Computed values

KNa2PO3S [Cm], biaxially strained by -0.5% in the (001) plane
functional: DD-RSH-CAM
calculated smallest direct gap: 7.744 eV

LiGaCl4 [I-4]
functional: DD-RSH-CAM
calculated smallest direct gap: 9.018 eV

Al7P2As3N2 [R3m]
functional: r2SCAN0
calculated smallest direct gap: 1.152 eV

BiInTe3 [R3m]
functional: HISS+SOC
calculated smallest direct gap: 0.371 eV
hole mass (harmonic mean over directions): 0.148 m_e

BaSiTe3(100) surface [P-1], film 22.6 angstroms in thickness
functional: PBEsol+D3(BJ)
calculated smallest direct gap: 1.119 eV

C6H20Cl2N2O10 [C2/c], at 3 gigapascals
functional: PBE0-1/3
calculated smallest direct gap: 9.721 eV

SiGe [P-6m2], biaxially strained by +0.5% in the (0001) plane
functional: PBE0-1/3
calculated smallest direct gap: 2.211 eV

Si2STe3 [Cm]
functional: HISS
calculated smallest direct gap: 1.785 eV

Cs2TlInCl4 [P2/m], lattice parameters set to Cs2TlInBr4 values
functional: HSE
calculated smallest direct gap: 4.164 eV

Ba4Hf3TiO12 [Amm2]
functional: HSE
calculated smallest direct gap: 4.760 eV

Rb5H4Cl [Immm]
functional: DD-PBE0
calculated smallest direct gap: 5.988 eV

BaCaHgSb2 [Cmc2_1]
functional: HSE
calculated smallest direct gap: 0.656 eV

NaIrS2 [R3m]
functional: HSE
calculated smallest direct gap: 2.147 eV

Bi2Se2Te [R3m], sheet, 2 layers
functional: HISS
calculated smallest direct gap: 1.011 eV
experiment: bulk Bi2Se2Te (alloy, R-3m): band gap = 0.25 eV (ARPES at 10-80 K)

K2BaCd2Te4 [C2/m]
functional: HSE
calculated smallest direct gap: 2.228 eV

Cd7HgS6Se2 [P3m1]
functional: GGA-PBEsol
calculated smallest direct gap: 0.225 eV